First-principles data

| compound | space group | case | method | formation energy [eV per atom] | experiment |
|---|---|---|---|---|---|
| NaCoNiAs2 | I-4m2 | - | DFT-r2SCAN | -0.35 | - |
| stannous monofluorophosphate | R3 | - | DFT-r2SCAN | -2.20 | - |
| Ag2F5 | C2/m | - | r²SCANh | -1.21 | - |
| LiNaSb2Sn2 | P-3m1 | - | DFT-r2SCAN | -0.27 | - |
| H6KMnNb | C2/c | - | DFT-r2SCAN | -0.12 | - |
| Ba2GdAlO5 | P21/m | - | DFT-r2SCAN | -3.30 | - |
| CHfNZr | P4/mmm | - | DFT-PBEsol | -1.48 | - |
| Cd2Na3Pb2Tb | Fmm2 | - | DFT-r2SCAN | -0.29 | - |
| CdH6IrK | F-43m | - | DFT-r2SCAN | -0.08 | - |
| Cr3La2MoO12Sr2 | C2/m | - | DFT-r2SCAN | -2.97 | - |
| KLuSe2 | R-3m | - | r²SCAN+rVV10 | -2.00 | - |
| ClCo2ISe2 | Pmm2 | - | r²SCAN+rVV10 | -0.41 | - |
| Ti2Fe3Si | P63/mmc | no spin | DFT-r2SCAN | -0.21 | Ti2Fe3Si (alloy, P63/mmc): formation enthalpy = -335.4 kJ/mol, or -0.5794 eV/atom (isoperibolic calorimetry) |
| CV2 | P-3m1 | - | PET-OMAD-S (machine-learned potential) | -0.56 | CV2 (phase not stated): formation enthalpy = -147.5 kJ/mol (298 K) |
| O2Sb2Sr3Te4 | C2/m | - | r²SCAN+rVV10 | -1.58 | - |
| K4NbO12Os2Ta | I4_1/amd | - | r²SCAN+rVV10 | -2.22 | - |
| KNa3O6Pb4 | R3 | - | DFT-r2SCAN | -1.38 | - |
| CuLu2Y | P4/mmm | - | DFT-PBEsol | -0.09 | - |
| ClCuPtTe2 | P3m1 | - | r²SCAN+rVV10 | -0.50 | - |
| Ga6Ir7Y4 | Im-3m | no spin | DFT-r2SCAN | -0.84 | - |
| dilithium metasilicate | Cmc2_1 | - | PBE0 | -2.64 | formation enthalpy = -1649.5 kJ/mol (single crystal, 298.15 K) |
| INbTe4 | C2/c | - | r²SCAN+D4 | -0.39 | - |
| KPd4P | P4/mmm | - | DFT-r2SCAN | -0.26 | - |
| rock-salt indium(II) telluride | - | - | r²SCAN+SOC | -0.39 | InTe (I4/mcm): formation enthalpy = -17.2 kcal/mol, or -0.373 eV/atom (298 K) |
| Ru2Al3 | I4/mmm | - | DFT-r2SCAN | -0.77 | - |
| MgTi3N4 | R-3m | - | DFT-r2SCAN | -1.74 | - |
| Na2PPd | P6_3/mmc | - | DFT-r2SCAN | -0.44 | - |
| GeS2Sn | Cmc2_1 | - | rev-vdW-DF2 | -0.41 | - |
| PdS2Tl2 | Pbam | - | DFT-r2SCAN | -0.44 | - |
| AlCuSe4Si | I-4 | - | HSE06+D3 | -0.63 | - |
| rubidium hydride | Cmcm | - | DFT-HSE06 | -0.14 | RbH (fcc): formation enthalpy = -52.3 kJ/mol |
| GePb2SiC3Sn | Pmm2 | - | DFT-r2SCAN | 0.84 | - |